Simulation summary

1. K$_2$UO$_4$ in I4/mmm, (100) in-plane biaxial strain of +2%: PBEsol volume 18.1 Å³/atom [experiment: unstrained K2UO4 (I4/mmm): volume 17.62 Å³/atom (diffraction)]
2. amorphous Fe$_{79}$B$_8$P$_7$Co$_6$ alloy: r2SCAN (remark: a learned potential made the glass; this method failed its lab check) vibrational thermal conductivity at 300 K 0.93 W/(m K)
3. In$_7$GeCAs$_7$S$_{32}$ in P1, (100)-oriented surface: r2SCAN surface energy 0.29 J/m2
4. Ni3Sn2 in Pnma, (001) surface, ending in Sn over 3 Ni: r2SCAN work function 4.70 eV
5. LaY3Lu2N6 in C2: HSE06 (remark: doubtful: it includes the strain energy of another functional's geometry) energy of mixing from LaY5N6 and LaLu5N6 in the C2/m structure 2.497 meV/atom
6. TaZn$_7$ in Fm$\bar{3}$m, -1.5% uniaxial deformation along [111]: OFR2 (remark: doubtful) energy relative to the unstrained cell 2.078 meV/atom
7. Sr$_3$Pt$_3$Al$_2$ in Pnma: r2SCAN states at the Fermi level per eV per atom of its element (Sr 4d) 0.26, states at the Fermi level per eV per atom of its element (Pt 5d) 0.11, states at the Fermi level per eV per atom of its element (Al 3p) 0.38
8. SrPb$_4$Se$_5$ in Immm, with the lattice vectors of SrSn$_4$Se$_5$: B3LYP calculated band gap 1.72 eV
9. Y2Rh2Pd in P4/mbm: r2SCAN permittivity at 633 nm (ε1) 1.6, permittivity at 633 nm (ε2) 29
10. c-BN, vacancy–Mg complex (V$_{\mathrm{N}}$–Mg$_{\mathrm{B}}$): HSE06 transition level above valence band (+2/+1) 0.64 eV, transition level below conduction band (+2/+1) 5.16 eV, transition level above valence band (+1/0) 1.06 eV, transition level below conduction band (+1/0) 4.73 eV, transition level above valence band (0/-1) 4.60 eV, transition level below conduction band (0/-1) 1.19 eV
11. MgAl$_2$O$_4$(100) with an YSe(100) overlayer: r2SCAN+rVV10 with HSE06 band edges (remark: this method failed a lab check: a barrier's change between two metals on one substrate) electron barrier 2.50 eV, hole barrier 4.77 eV
12. ordered Ga$_{0.5}$Al$_{0.5}$P in R3m: r2SCAN bulk modulus 89 GPa